r²SCAN gives La12Y11GaO24(O2)12(100) [No. 8] a γ_surf of 0.9 J/m².
r²SCAN predicts that Y2Pd4GaAl3 [No. 115] has a mean net atomic charge of Y from Bader analysis of 1.78 e, a mean net atomic charge of Pd from Bader analysis of -2.05 e, a mean net atomic charge of Ga from Bader analysis of 0.06 e and a mean net atomic charge of Al from Bader analysis of 1.52 e.
G0W0 with the Bethe-Salpeter equation (from r2SCAN) gives GaAlI4 [No. 14] a calculated optical band gap (G0W0-BSE) of 4.30 eV, an energy of the lowest-lying direct excitonic state at the G₀W₀+BSE level of 4.36 eV and a calculated exciton binding energy included in the optical gap of 0.74 eV.
HSE06 predicts that holes in HoScO3 [Pnma] has a maximum PF/τ at room temperature of 8.2 ×10¹⁰ W/(m K² s), a maximum PF/τ at 600 K of 25 ×10¹⁰ W/(m K² s) and a maximum PF/τ at 900 K of 34 ×10¹⁰ W/(m K² s).
r2SCAN+rVV10 gives Pb3P2S8(100) [No. 198] (terminated by S (out of 3 S) over S, Pb, 2 S (out of 3 S) and P) a direction-averaged surface stress (tensile positive) of 0.0 N/m.
r2SCAN + SOC predicts that MgHfNi2Bi2 [No. 122] (remark: The undoped crystal's own electrons and holes change the coefficient by 10 μV/K or more up to 10¹⁸ per cm³ at 300 K, up to 10¹⁹ at 600 K and up to 10²⁰ at 900 K, and the second set's often at heavier doping and lower temperature too. Those values hang on the gap, and on giving electrons and holes the same relaxation time. HSE06 gives these bands a gap of 0.26 eV) has an intrinsic conductivity normalised by the relaxation time τ at room temperature of 0.048 ×10¹⁸ per Ω m s, an intrinsic conductivity normalised by the relaxation time τ at 600 K of 0.94 ×10¹⁸ per Ω m s and an intrinsic conductivity normalised by the relaxation time τ at 900 K of 3.3 ×10¹⁸ per Ω m s.
r2SCAN with HSE06 band edges gives sulfur at the oxygen position in Nd(IO3)3 (neodymium(III) iodate) [No. 14] (site 4e at 0.33 0.59 0.88, in equilibrium with the phases into which the crystal would decompose) (remark: further charges may be stable) a formation energy in the +3 charge state with the Fermi level at the valence band maximum of 3.84 eV, a formation energy in the +2 charge state with the Fermi level at the valence band maximum of 5.83 eV, a formation energy in the +1 charge state with the Fermi level at the valence band maximum of 7.47 eV and a formation energy in the 0 charge state with the Fermi level at the valence band maximum of 8.52 eV.
r2SCAN+rVV10 gives C5H12N2O [No. 15] an EFG Vzz (O) of -13.7 ×10²¹ V/m², a (Vxx − Vyy)/Vzz at the O site of 0.54, an O quadrupolar coupling constant CQ (absolute value) of 8.49 MHz, a max. NQR freq. (O) of 2.42 MHz, an EFG Vzz (N) of -10.8 ×10²¹ V/m² and a (Vxx − Vyy)/Vzz at the N site of 0.03.
DD-r2SCANH gives SrSiO3 [Pm-3m] (at 5 GPa) a calculated minimum direct energy gap of 7.309 eV.
HSE06 gives fluorine at the oxygen position in magnesium metasilicate orthopyroxene (site 8c at 0.19 0.57 0.98) an E(1+/1-) - E_VBM of 5.60 eV and an E_CBM - E(1+/1-) of 1.17 eV.
r²SCAN gives Mg2MnPd5 [No. 55] a density of states at the Fermi level of 0.29 per eV per atom.
r²SCAN predicts that La2Pt3Ga2 [No. 63] has a density of states at the Fermi level of 0.44 per eV per atom.
r²SCAN gives CaAg(SeO3)2 [No. 15] a bulk modulus B0 of 51 GPa.
r²SCAN predicts that La2Ni3 [No. 64] has a total magnetic moment per atom of 0.0 Bohr magnetons per atom.
r2SCAN+rVV10 predicts that a film of RbHoSe2(10-14) [R-3m] on Mg2Si(110) [Fm-3m] has a separation work of 0.79 J/m², a shortest nearest-neighbour distance across the interface of 2.70 Å and an interfacial dipole of -1.52 eV.
r²SCAN gives Ca2Pd6Sn [P-3m1] a density of states at the Fermi level of 0.32 per eV per atom.
r2SCAN shifted to the HSE06 gap gives InAlF4 [No. 15] a photon energy hν at the 1 per micron onset of direct absorption of 3.86 eV, a calculated optical absorption onset relative to Eg of 0.66 eV, a photon energy hν at the 10 per micron onset of direct absorption of 3.93 eV, a direct optical absorption coefficient α at λ = 589 nm of 0.00 per μm and a maximum theoretical PV efficiency for a 0.5-micrometer-thick absorber (direct absorption only) of 0.1 %.
r2SCAN+rVV10 gives La5Y3As8 [R-3m] a density of states at the Fermi level of 0.050 per eV per atom.
r²SCAN gives Ba3FeTa2O9 [P-3m1] a shear modulus of 66 GPa and an E-modulus of 172 GPa.
r2SCAN+rVV10 gives Ca6ZrSe8 [No. 225] (at 600 K) a median phonon MFP for thermal transport of 12 nm, a median phonon group velocity (heat-carrying modes) of 2.2 km/s and a median relaxation time τ of the heat carriers of 5.3 ps.
revTPSS gives C18H8S4 [No. 14] a conduction-band effective mass of 2.33 m0.
r2SCAN+U predicts that Rb2PaNp3O12 [No. 2] has an average QTAIM atomic volume of Rb of 31.1 Å^3, an average QTAIM atomic volume of Pa of 16.1 Å^3, an average QTAIM atomic volume of Np of 14.7 Å^3 and an average QTAIM atomic volume of O of 17.5 Å^3.
r2SCAN+rVV10 predicts that Mg22SnTe24 [Amm2] has a ΔEf of -1.0 eV atom⁻¹.
r²SCAN gives Sc2Pt2In [No. 71] an optical dielectric constant (real part, 633 nm) of 2.9 and an optical dielectric constant (imaginary part, 633 nm) of 15.
r²SCAN gives CaLaPd8B2 [P6/mmm] a dNN(Pd–B) of 2.18 Å, a nearest-neighbour Pd–Pd distance of 2.74 Å, a dNN(La–Pd) of 3.12 Å and a dNN(Ca–Pd) of 3.16 Å.
HSE06 + SOC gives n-type carriers in Sr2BiScO6 [No. 14] a Seebeck coefficient at 600 K and a carrier concentration of 1e+18 cm⁻³ of -618 uV/K, a Seebeck coefficient at 600 K and a carrier concentration of 1e+19 cm⁻³ of -421 uV/K, a Seebeck coefficient at 600 K and a carrier concentration of 1e+20 cm⁻³ of -234 uV/K and a Seebeck coefficient at 600 K and a carrier concentration of 1e+21 cm⁻³ of -90 uV/K.
As measured, CrB (Cmcm) has a volume of 8.50 Å³/atom (diffraction). SevenNet-l3i5 (machine-learned potential) gives tetragonal chromium monoboride a volume of 8 Å^3/atom.
HSE06 gives KAg2Br4 [No. 15] a calculated VBM–CBM gap of 0.6 eV.
HSE06 + SOC gives n-type carriers in YAl3N4 [No. 8] a Seebeck coefficient at 600 K and a carrier concentration of 1e+18 cm⁻³ of -423 uV/K, a Seebeck coefficient at 600 K and a carrier concentration of 1e+19 cm⁻³ of -231 uV/K and a Seebeck coefficient at 600 K and a carrier concentration of 1e+20 cm⁻³ of -80 uV/K.
r²SCAN predicts that YRu2Ga2 [No. 139] has a dNN(Ru–Ga) of 2.49 Å and a dNN(Y–Ga) of 3.04 Å.
r²SCAN predicts that WFeCo2 [Fm-3m] has a plasma frequency ωp of 4.34 eV, an rms electron group velocity at EF of 3.99 ×10⁵ m/s, a resistivity–mean free path product (ρλ) of 10.7 ×10⁻¹⁶ Ω m² and a spin polarization P of the electric current of -24 %.
r²SCAN gives Au2PdAl [No. 69] an Au 5d PDOS per atom integrated over occupied states of 9.7, an EF-referenced center of mass of the occupied Au 5d partial DOS of -5.03 eV, a Pd 4d PDOS per atom integrated over occupied states of 9.4, an EF-referenced center of mass of the occupied Pd 4d partial DOS of -3.15 eV, an Al 3p PDOS per atom integrated over occupied states of 2.3 and an EF-referenced center of mass of the occupied Al 3p partial DOS of -4.49 eV.